r2SCAN+rVV10 predicts that SrCuInSe3 (space group P21/m) has a V/N of 24.2 Å³/atom.

r2SCAN+D4 gives PrUTe6 (space group Amm2) a V/N of 31.5 Å³/atom.

PET-OMAD-S (machine-learned potential) predicts that Sn6SiGe3 (space group Imm2) has a V/N of 29.1 Å³/atom.

PBEsol gives Al5PtNi2 (space group I4/mmm) a V/N of 13.2 Å³/atom.

r2SCAN gives Ag6SbO6 (space group P-31c) a V/N of 14.2 Å³/atom.

PBEsol predicts that VCo (space group Pm-3m) has a V/N of 11.6 Å³/atom.

HSEsol gives CsCuZnTiS4 (space group Pc) a V/N of 27.4 Å³/atom.

r2SCAN predicts that TlBi2UO8 (space group Cmmm) has a V/N of 15.4 Å³/atom.

r2SCAN+rVV10 gives Ag2Nb3S5F (space group P63cm) a V/N of 19.7 Å³/atom.

r2SCAN predicts that InTiSe2 (space group P-6m2) has a V/N of 22.6 Å³/atom.

r2SCAN+U+rVV10 predicts that Ni3Ge2O5(OH)4 (space group P31m) has a V/N of 10.2 Å³/atom.

r2SCAN predicts that Fe5Co4Al (space group P4/m) has a V/N of 11.4 Å³/atom.

Experimentally, unstrained Na (Im-3m) has a volume of 39.49 Å³/atom (293 K, diffraction). HSE06 predicts that Na (space group Im-3m) (-1.5% biaxial strain in the (111) plane) (remark: doubtful: the k-mesh, or the interpolation on it, may be too coarse) has a V/N of 36.6 Å³/atom.

LDA gives Cu2CdSnTe4 (space group I-42m) (-1.6% uniaxial strain along [001]) a V/N of 28.2 Å³/atom.

Experimentally, MnMoO4 (C2/m) has a volume of 14.23 Å³/atom (diffraction). r2SCAN+U+rVV10 gives MnMoO4 (space group R-3) a V/N of 14.2 Å³/atom.

r2SCAN+rVV10 predicts that CuClF (space group Pmmn) has a V/N of 17.4 Å³/atom.

Experiment gives Fe2O3 (R-3c) a volume of 10.09 Å³/atom (diffraction). r2SCAN gives alpha-iron sesquioxide (space group R-3c) a V/N of 10.0 Å³/atom.

MACE-MPA-0 (machine-learned potential) predicts that GaAl2C (space group P63/mmc) has a V/N of 13.7 Å³/atom.

PBEsol predicts that CdAlBr5 (space group Immm) has a V/N of 29.7 Å³/atom.

LDA predicts that In3AlPAs3 (space group Pmm2) (at 4 GPa) has a V/N of 23.9 Å³/atom.

PET-OMat-S (machine-learned potential) predicts that ScTiAu2 (space group P4/mmm) has a V/N of 18.6 Å³/atom.

r2SCAN+U, at 300 K with vibrations predicts that LaNiO2 (space group P4/mmm) has a V/N of 13.4 Å³/atom.

As measured, unstrained GaN (P63mc) has a volume of 11.52 Å³/atom (diffraction). PBEsol gives zinc blende gallium(III) nitride (space group F-43m) (uniaxial strain ∥ [111]: +3%) a V/N of 11.6 Å³/atom.

r2SCAN predicts that SrLaPt10 (space group Pmmm) has a V/N of 18.7 Å³/atom.